Simulation summary

G0W0 with the Wannier-Mott model (from r²SCAN) gives the calcium magnesium nitride CaMg2N2 in P-3m1 (remark: with the binding by the Wannier-Mott model) a computed G0W0+BSE optical gap of 3.68 eV and a lowest zero-momentum exciton energy E_X (G0W0/BSE) of 3.68 eV. When it is measured, the band gap is 3.2 eV (trigonal P-3m1, powder, 300 K, diffuse reflectance).